Simulation summary

Crystal & Symmetry & Case & Method & Remark & Result & lab value \\
\hline
Ga5MoSc2 & #107 & - & DFT-r2SCAN & - & optical absorption per unit volume of a small spherical particle in water between 400 and 700 nm 10 μm²/μm³; optical absorption per unit volume of a small spherical particle in water between 700 and 1350 nm 3.9 μm²/μm³ & - \\
Ru2SrGe2(101) surface & #139 & top layer Ge, then Ru & DFT-r2SCAN & - & work function φ 4.5 eV & - \\
C13H7F4N & #4 & - & r2SCAN+rVV10 & - & per-atom electron population of the occupied C(2p) states 2.6; VBM-referenced center of mass of the occupied C 2p partial DOS -5.30 eV; per-atom electron population of the occupied H(1s) states 0.7; VBM-referenced center of mass of the occupied H 1s partial DOS -6.13 eV; per-atom electron population of the occupied N(2p) states 3.5; VBM-referenced center of mass of the occupied N 2p partial DOS -3.77 eV & - \\
LaCoHf2N4 & Cmcm & - & DFT-r2SCAN & - & formation energy per atom -1.5 eV atom⁻¹ & - \\
ZnGd3O & #221 & - & DFT-r2SCAN & - & wavelength of the reflectance dip 470 nm; reflectivity at the dip wavelength 44 % & - \\
RbYO2 & R-3m & - & DFT-r2SCAN & - & formation energy per atom -3.0 eV atom⁻¹ & - \\
Ni2CuIn & I4/mmm & - & DFT-r2SCAN & - & per-atom electron population of the occupied In(5p) states 2.6; indium 5p band centre (filled states only, Fermi level at zero) -3.85 eV & - \\
BiLa2(112) surface & #139 & - & r2SCAN+rVV10 & - & work function φ 3.1 eV & - \\
IrYLa2Sr & #123 & - & DFT-r2SCAN & - & Sr-site Vzz 0.28 ×10²¹ V/m²; ηQ(Sr) 0.00; absolute value of the nuclear quadrupole coupling constant of strontium 2.05 MHz; highest-frequency Sr NQR line 0.342 MHz & - \\
SnO & #29 & p-type transport & HSE06 + spin-orbit coupling & - & Seebeck coefficient S at T = 900 K and doping concentration 1e+18 cm⁻³ 671 μV/K; Seebeck coefficient S at T = 900 K and doping concentration 1e+19 cm⁻³ 473 μV/K; Seebeck coefficient S at T = 900 K and doping concentration 1e+20 cm⁻³ 278 μV/K; Seebeck coefficient S at T = 900 K and doping concentration 1e+21 cm⁻³ 105 μV/K & - \\
Ag4Tl2KRbTe4 & #12 & - & DFT-PBEsol & doubtful: the gap is so narrow that the bands may be inverted & reciprocal of the direction-averaged inverse hole effective mass 0.423 mₑ & - \\
C4H14CaN2O7 & P-1 & - & r2SCAN+rVV10 & - & me* 4.00 mₑ & - \\
CaSr2P2 & #72 & - & r2SCAN+rVV10 & - & atomic volume 30 Å3/atom & - \\
Ni4Pd4Ag & I4/mmm & - & DFT-r2SCAN & - & elastic shear modulus 60 GPa; modulus of elasticity in tension 162 GPa & - \\
cubic Laves phase Co2Sc & - & - & DFT-r2SCAN & - & reflectivity (450 nm) 59 %; reflectivity (550 nm) 57 %; reflectivity (633 nm) 62 %; reflectivity (650 nm) 63 % & - \\
AuY2 & #62 & Pd(Au), 1 in 8 & DFT-HSE06 & doubtful: it includes the strain energy of another functional's geometry & substitution energy 0.0 eV & - \\
Ga2SeS & P-3m1 & at 300 K & r2SCAN+rVV10 & - & κ_lat 19 W/(m·K); phonon thermal conductivity of the isotopically pure crystal 20 W/(m·K); phonon thermal conductivity κph in grains of size 100 nm 9.1 W/(m·K); phononic thermal diffusivity 12 mm²/s; volumetric heat capacity at constant volume 1.65 MJ/(m³ K); mode-heat-capacity-weighted average anharmonic linewidth as a percentage of frequency 0.60 & - \\
CuPt3La2As4 & #115 & - & DFT-r2SCAN & - & optical absorption per unit volume of a small spherical particle in water between 400 and 700 nm 15 μm²/μm³; optical absorption per unit volume of a small spherical particle in water between 700 and 1350 nm 7.6 μm²/μm³ & - \\
ZnRh2Sc & #225 & - & DFT-r2SCAN & - & formation energy per atom -0.8 eV atom⁻¹ & - \\
AlGaAsP & #160 & - & r2SCAN+rVV10 & - & elastic shear modulus 50 GPa; modulus of elasticity in tension 124 GPa & - \\
NiPd3Fe2(100) surface & #12 & 7.9 Å film & BEEF-vdW & - & DOS within ~0.2 eV of EF 0.801 states/eV per atom; electron spin polarization in an energy window around EF -64.25 %; maximum site-projected spin moment 3.227 Bohr magnetons & - \\
CdKCl2Br & #123 & - & AM05 & - & atomic volume 30 Å3/atom & - \\
o-HfO2 & #29 & Al(Hf)–Sc(Hf) & PBE0 & the host may rearrange around Al_Hf–Sc_Hf(0) & (0/2-) level relative to the valence band maximum 1.94 eV & - \\
ZrMoN2 & Pnma & - & DFT-r2SCAN & - & bulk elastic modulus 291 GPa & - \\
L10 CuAu & - & Co(Cu), 1 in 16 & DFT (LDA) & doubtful: it includes the strain energy of another functional's geometry & substitution energy 1.1 eV & - \\
Zn2AgCaF8 & #119 & - & r2SCAN shifted to the HSE06 gap & - & n(0) 1.63; ε∞ 2.66; RI at 589 nm 1.75; static electronic birefringence 0.159; Δn(589 nm) 0.255; photon energy at which the direct absorption coefficient reaches 1 μm⁻¹ 2.63 eV & - \\
GaNaSbH & #156 & - & r2SCAN shifted to the HSE06 gap & - & real part of the refractive index at 589 nm with the electric field perpendicular to c 3.86; n (E ∥ c, λ = 589 nm) 2.69 & - \\
Ni2PtCo2Fe3 & #69 & - & PET-OMat-S (machine-learned potential) & - & bulk elastic modulus 185 GPa & - \\
TbMnO3 & Pnma & - & r2SCAN+U shifted to the HSE06 gap & - & n(0) 2.24; ε∞ 5.02; RI at 589 nm 2.39; static electronic birefringence 0.127; Δn(589 nm) 0.213; photon energy at which the direct absorption coefficient reaches 1 μm⁻¹ 2.67 eV & electronic permittivity = 5.07 (orthorhombic distorted perovskite, single crystal, along a, infrared reflectivity) \\
Cr4Ga & I4/m & - & DFT (LDA) & - & lowest optical phonon frequency at Γ (imaginary shown as negative) 213.8 cm-1 & - \\
CeMg2Si2 & #123 & - & DFT-PBEsol & - & c33 168.0 GPa; c44 50.09 GPa; maximum site-projected spin moment 0.460 Bohr magnetons; ν_VRH 0.194; polycrystalline longitudinal sound velocity 5.969 km/s; isotropic aggregate VS 3.679 km/s & - \\
bilayer with SiH on top of BiOI & - & - & r2SCAN+rVV10 with HSE06 band edges & - & conduction band lineup (top layer measured from the bottom layer) 2.13 eV & - \\